Computed values

Task: estimate the DFT (r2SCAN) result for NiSi64 (P-43m, No. 215) (remark: has imaginary modes; without LO-TO splitting).
Answer: top zone-centre optical mode 515 cm^-1

Q: What does DFT (r2SCAN) give for Ga5Zr3 (Cmcm, No. 63)?
A: The shear modulus μ is 60.2 GPa, the E-modulus is 155 GPa, the Poisson's ratio (μ) is 0.28, the mass per unit volume is 7.28 g cm⁻³, the K is 120 GPa and the AU is 0.18.

Task: estimate the DFT (r2SCAN) result for the (21-30) surface of Y3RuAl3Si2 (P-62m).
Answer: specific surface energy 1.5 J/m2

Task: estimate the r2SCAN+rVV10 result for Fd-3m ScNi2(110) on P-4m2 AlGaAs2(100) [zincblende (110)].
Answer: shortest interfacial contact distance 2.28 Å and interfacial dipole -0.386 eV

Q: What does DFT (r2SCAN) give for the Ta2Ba3O8 (10-11) surface (R-3m, No. 166)?
A: The specific surface energy is 0.6 J/m2.

Task: estimate the PET-OMAD-S (machine-learned potential) result for LaTaO4 (Pbca) (-1.2% biaxial strain in the (001) plane) (remark: doubtful).
Answer: V/N 14 Å3/atom
In the lab, unstrained LaTaO4 (Pbca) shows a volume of 13.66 Å³/atom (diffraction).

Task: estimate the DFT (r2SCAN) result for FeMn2B2 (Cmmm, No. 65).
Answer: real part of the dielectric function at 633 nm -5.3 and ε2 at 633 nm 21

Q: What does r2SCAN+rVV10 give for Tc2AmO8 (P-3m1, No. 164)?
A: The V/N is 15 Å3/atom.

Task: estimate the DFT (r2SCAN) result for Ca2IrCuAl (Imm2).
Answer: C_abs/V of a small sphere in water (400–700 nm) 22 μm²/μm³ and C_abs/V of a small sphere in water (700–1350 nm) 7.5 μm²/μm³

Task: estimate the r2SCAN+U result for Fe2GeO5 (P-1, No. 2).
Answer: electron effective mass mn* (density of states) 5.4 m_0, Nc at 300 K 3.2e+20 per cm³, spacing of the two lowest conduction bands in the spin channel of the CBM 0.01 eV, separation between Ec↑ and Ec↓ 0.19 eV, hole effective mass 2.2 m_0 and valence-band density-of-states effective mass 2.9 m_0

Q: What does r2SCAN+rVV10 give for VCaTlO4 (P21/m, No. 11)?
A: The me* is 4.30 m_0.

Task: estimate the DFT (r2SCAN) result for Zn5Ag4 (I4/mmm, No. 139).
Answer: V/N 15 Å3/atom

Task: estimate the r2SCAN+rVV10 result for the AgSbO7Se2 (110) surface (Cmcm, No. 63) (top layer O, then a half-occupied layer of Ag, Se and 3 O, from the bulk band edges).
Answer: surface electron affinity χ 4.0 eV

Task: estimate the r2SCAN+rVV10 result for Cs3Sb2Br3Cl6 (P-3m1, No. 164).
Answer: V/N 34 Å3/atom

Task: estimate the r2SCAN+U result for Np3AcTl4O12 (C2/m, No. 12).
Answer: minimum neptunium–oxygen bond distance d_min 1.94 Å, minimum actinium–oxygen bond distance d_min 2.43 Å and minimum thallium–oxygen bond distance d_min 3.08 Å

Task: estimate the hybrid DFT (HSE06) result for Pb2AlNbO6 (I4/m).
Answer: V/N 12 Å3/atom